First-principles data

Task: estimate the r²SCAN+rVV10 result for K2AgU3Se8 (space group Cm).
Answer: electronic DOS at the Fermi energy 0.11 per eV per atom

Task: estimate the SevenNet-0 (machine-learned potential) result for In7NP3As3 (space group R3m, no. 160).
Answer: c44 13.81 GPa, Hill-averaged Poisson ratio 0.337, calculated Vickers hardness (empirical relation) 2.821 GPa, speed of sound (longitudinal, polycrystalline) 3.834 km s⁻¹, transverse elastic wave velocity in the polycrystal 1.900 km s⁻¹ and θD from elastic constants 214.3 K

Task: estimate the DFT-r2SCAN result for CsCo2As2 (space group I4/mmm).
Answer: energy width ΔE of the hyperbolic window 0.06 eV and average interband ε₂ between 800 and 2500 nm 9.7

Q: What does r²SCAN+rVV10 give for a self-trapped electron in LiBaAs (space group P-6m2, no. 187) (remark: no self-trapped carrier was found)?
A: The EST is 0.00 eV.

Task: estimate the SG4 result for neutral Ti on the Zr site (TiZr) in TiZrCN (space group R3m, no. 160) (28-site supercell, all Δμ = 0 relative to the elemental phases) (remark: doubtful: it includes the strain energy of another functional's geometry).
Answer: defect formation energy 0.37 eV

Q: What does vdW-DF3-opt2 give for magnesium tetraboride (space group Pnma, no. 62)?
A: The formation enthalpy is -0.14 eV atom⁻¹.
In experiments on it, the formation enthalpy is -105.1 kJ/mol (298 K).

Task: estimate the r²SCAN with HSE06 band edges result for B-site Si (SiB) in β-boron trioxide (growth conditions most conducive to defect formation) (remark: further charges may be stable).
Answer: defect formation energy E^f for a mid-gap Fermi level 3.15 eV

Task: estimate the DFT-r2SCAN result for YbRhIn4 (space group Pmma, no. 51).
Answer: average QTAIM atomic volume of Yb 18.7 Å3, average QTAIM atomic volume of Rh 21.3 Å3 and average QTAIM atomic volume of In 24.0 Å3

Q: What does r²SCAN+rVV10 with HSE06 band edges give for cubic GeTe(111) on top of SrV2O6(100)?
A: The hole barrier from the film into the substrate is 4.02 eV and the electron barrier from the substrate into the film is 0.0923 eV.

Task: estimate the DFT-r2SCAN result for HfZr4C4 (space group I4/m, no. 87).
Answer: Hf 5d partial density of states at the Fermi level per eV per Hf atom 0.37, Zr 4d partial density of states at the Fermi level per eV per Zr atom 0.33 and C 2p partial density of states at the Fermi level per eV per C atom 0.090

Task: estimate the DFT-r2SCAN result for La2Ir3Ge (space group R-3m, no. 166).
Answer: imaginary part of the dielectric constant due to interband transitions at 3 eV 15 and imaginary part of the dielectric constant due to interband transitions at 5 eV 9.7

Task: estimate the DFT-r2SCAN result for Ti2TaNi9 (space group P4/mmm, no. 123).
Answer: imaginary part of the dielectric constant due to interband transitions at 3 eV 24 and imaginary part of the dielectric constant due to interband transitions at 5 eV 7.4

Q: What does DFT-r2SCAN give for Sr3Ir2O9 (space group R-3c)?
A: The NN Ir–O separation is 1.85 Å and the NN Sr–O separation is 2.75 Å.

Q: What does r²SCAN+U give for cubic perovskite rubidium cobalt fluoride?
A: The bandgap pressure coefficient αP is -13.9 meV/GPa, the calculated change in band gap per unit volumetric strain is 1.13 eV, the calculated volume deformation potential of the minimum direct band gap is 1.26 eV, the logarithmic volume derivative of the magnetic moment is 0.06 and the bulk modulus (K) is 81.2 GPa.
Experimentally, RbCoF3 (Pm-3m) has a bulk modulus of 80 GPa (from the measured elastic constants of Rousseau et al. 1974).

Q: What does DFT-HSE06 give for Ag2MnAuCl8 (space group P-1, no. 2)?
A: The calculated minimum direct band gap is 1.19 eV and the calculated Eg^SOC is 1.12 eV.

Task: estimate the DFT-r2SCAN result for TlCoMnS3 (space group P21/m).
Answer: calculated minimum direct band gap 0.39 eV and calculated Eg^SOC 0.06 eV

Task: estimate the r²SCAN+rVV10 with HSE06 band edges result for Rb2P3(111) on top of BaSnO3(100).
Answer: hole barrier from the film into the substrate 2.48 eV and electron barrier from the substrate into the film 1.25 eV

Task: estimate the DFT-r2SCAN result for HfPd3Au2 (space group Cmmm, no. 65).
Answer: ⟨q_Bader⟩(Hf) 1.91 e, ⟨q_Bader⟩(Pd) -0.33 e and ⟨q_Bader⟩(Au) -0.46 e

Q: What does DFT-r2SCAN give for Ti2Pt3 (space group Cmcm, no. 63)?
A: The formation enthalpy is -1.01 eV atom⁻¹.

Task: estimate the DFT-HSE06 result for the (0 1 1) Ti3SnO8 surface (space group Immm, no. 71) (terminated by 2 O, with 2 Ti beneath, from the bulk band edges).
Answer: surface ionisation energy 8.59 eV

Task: estimate the DFT-r2SCAN result for rubidium hydrogen selenate (space group P212121, no. 19).
Answer: formation enthalpy -1.19 eV atom⁻¹

Q: What does HSE06+BSE give for MgSnF6 (space group Fm-3m)?
A: The lowest direct exciton binding energy is 2.636 eV, the E_opt (first bright exciton) is 5.668 eV and the refractive index at 589 nm including excitonic effects is 1.430.

Task: estimate the DFT (LDA) result for Mg3SSe2 (space group Immm, no. 71).
Answer: volume 18.7 Å³ per atom

Task: estimate the r²SCAN+rVV10 result for the (0 1 -1) As16S17 surface (space group P1, no. 1).
Answer: surface energy γ 0.18 J/m2

Task: estimate the DFT (LDA) result for Se-site Br (BrSe) (site 2 of 3) in a sheet of Hf2PtSe3Te3 (1 in every 9 substituted) (remark: doubtful).
Answer: workfunction 5.39 eV

Task: estimate the DFT-r2SCAN result for Li4AgPu3S8 (space group R-3m, no. 166).
Answer: calculated band gap in the semiconducting spin channel 1.79 eV

Q: What does AMSET without the carriers' screening of phonons (r²SCAN's bands fitted to HSE06's, with spin-orbit coupling) give for Ag2In2Te3S (space group C2, no. 5)?
A: The μe (AMSET, 600 K) is 290 cm²/(V s), the Seebeck coefficient calculated with AMSET at 600 K and an electron concentration of 10¹⁹ cm⁻³ is -137 uV/K, the AMSET electron mobility along the second-best axis at 600 K is 276 cm²/(V s), the inverse electron lifetime due to polar phonons in the impurity-free crystal at 600 K is 44.3 per ps, the Fröhlich scattering fraction for electrons in the impurity-free crystal at 600 K is 94 % and the n-type electrical conductivity from AMSET at a carrier density of 10¹⁹ cm⁻³ and T = 600 K is 305 S/cm.

Q: What does SevenNet-l3i5 (machine-learned potential) give for Ag7Al3 (space group C2/m, no. 12) (remark: without LO-TO splitting)?
A: The highest Γ-point phonon frequency is 217 cm^-1.

Task: estimate the r²SCAN+rVV10 result for RaSr2Po3 (space group P-3m1, no. 164).
Answer: NN Sr–Po separation 3.43 Å and NN Ra–Po separation 3.62 Å

Q: What does OFR2 give for Si-site Ru (RuSi) in SiC2N4 (space group Pn-3m, no. 224) (1 in every 8 substituted)?
A: The energy of substitution is 6.07 eV.

Task: estimate the DFT-r2SCAN result for SmNiSi2 (space group Cmcm, no. 63).
Answer: EPC constant λ 0.39, share of the total EPC constant due to the three lowest-frequency phonon branches 18 %, Tc (superconducting, no 4f moments) 0.29 K, anisotropic-gap critical temperature with the 4f electrons treated as non-magnetic 0.33 K, McMillan superconducting critical temperature in the absence of 4f moments 0.34 K and Allen–Dynes Tc neglecting 4f magnetic moments 0.35 K

Task: estimate the DFT-r2SCAN result for MgTi2Fe8Ga (space group R3m, no. 160).
Answer: magnetic moment 1.17 Bohr magnetons per atom